Calculated properties

Calculations on Ga₄PAs₃ (space group Cm, #8) with HSE03 yield a calculated band gap of 1.18 eV. Experiment gives Ga4PAs3 (alloy, F-43m) a band gap of 1.72 eV (film, photoluminescence).